Tl₃TaS₄ (I4̄3m) by r2SCAN and r2SCAN+rVV10 => static relative permittivity 16.9
BeCdZn₂Se₄ (R3m) by r²SCAN => static relative permittivity 9.5
BeHgZnS₃ (Imm2), -1.5% biaxial strain parallel to (100) by r²SCAN => static relative permittivity 14.1
α-Ga2O3 (R-3c), +1.5% uniaxial strain along [1-100] by GGA-PBEsol => static relative permittivity 15.4; vs observed: Ga2O3 (alpha, corundum, R-3c): static permittivity = 12.14 (film, in the basal plane, 300 K, infrared ellipsometry with LST relation)
Cs₄Ni₃F₁₀ (Cmce) by r2SCAN+U and HSE06 => static relative permittivity 6.7
Mg₂SiO₄ (Cmc2₁), pressurized to 20 GPa by r²SCAN => static relative permittivity 11.1; vs observed: Mg2SiO4 (forsterite, Pnma) at ambient pressure: static permittivity = 6.2 (at 1 MHz)
rock-salt CaTe (Fm-3m), at 1.5 GPa by GGA-PBEsol => static relative permittivity 11.9
SrZrWO₆ (P3̄1c) by r²SCAN => static relative permittivity 18.6
YMn₃(BO₃)₄ (R3) by r2SCAN+U and HSE06 => static relative permittivity 10.1
MgGa₆Al₅Nb₃O₂₄ (Cm) by r²SCAN => static relative permittivity 19.7
Rb₇Au₅O₂ (Immm) by r²SCAN => static relative permittivity 9.2
La₄N₂S₃ (C2/c), under uniaxial strain of -3% in the [010] direction by r²SCAN => static relative permittivity 19.9
Cs₃RbN₆Cl₂ (P4) by r²SCAN => static relative permittivity 6.9
MgAl₂O₄ spinel, under uniaxial strain of +2% in the [110] direction by r²SCAN => static relative permittivity 8.1; vs observed: unstrained MgAl2O4 (spinel, Fd-3m): static permittivity = 8.3 (single crystal, 298 K)
Sr₂FeRuO₆ (C2/m) by r2SCAN+U and HSE06 => static relative permittivity 35.1
Gd(SeO₃)Cl (Pnma) by r2SCAN and HSE06 => static relative permittivity 8.7
Ba₂YFeO₆ (Fm3̄m) by r2SCAN+U and HSE06 => static relative permittivity 25.3
Nd4FeOS6 (P63mc) by r2SCAN and HSE06 => static relative permittivity 19.8
ScNb₃O₆ (P6₃/mcm) by r2SCANh => static relative permittivity 14.5
CaAg₂Te₂ (P3̄m1) by GGA-PBEsol (remark: doubtful) => static relative permittivity 15.6
Fe₅(PO₄)₄ (P1̄) by r2SCAN+U, with HSE06's ε∞ => static relative permittivity 8.3
Ga₂AlP₂As (Imm2) by GGA-PBEsol => static relative permittivity 12.5
BiScS₃ (R3c) by r²SCAN => static relative permittivity 39.5
Na2C3O2 (C2/c) by r²SCAN => static relative permittivity 5.4
Ba₂LaTaO₆ (C2/m), -3% biaxial strain parallel to (001), zero out-of-plane strain by GGA-PBEsol => static relative permittivity 29.2; vs observed: unstrained Ba(La0.5Ta0.5)O3 (alloy): static permittivity = 27.1 (ceramic, at 8.7 GHz)
orthorhombic PrScO₃ by r²SCAN => static relative permittivity 23.9; vs observed: PrScO3 (Pnma): static permittivity = 29 (film, along b, microwave microscopy)
CsNbO₃ (R3m) by r2SCAN+D3(BJ)-ATM => static relative permittivity 11.3
Ba₂Fe₃O₈ (P1̄) by r2SCAN+U and HSE06 => static relative permittivity 19.2
AgAlCl3Br (P1), on the lattice of AgGaCl3Br by r²SCAN => static relative permittivity 4.8
malayaite (CaSnSiO₅) by r²SCAN => static relative permittivity 18.3; vs observed: static permittivity = 11.4 (polycrystal, microwave dielectric measurement)
AlGaSb₂O₈ (P2), +1% biaxial strain parallel to (001), zero out-of-plane strain by r²SCAN => static relative permittivity 12.0
double perovskite Sr₂AlNbO₆, uniaxial strain ∥ [110]: +1.6%, transverse dimensions constant by GGA-PBEsol => static relative permittivity 31.0; vs observed: unstrained Sr2AlNbO6 (Fm-3m): static permittivity = 19 (ceramic, at 8.3 GHz, sintered in oxygen)